Reported measurements

## NpIO5 (Pna21, 28 atoms per cell, 193 K, diffraction)
Experimental results
conventional cell volume: 454.9 Å³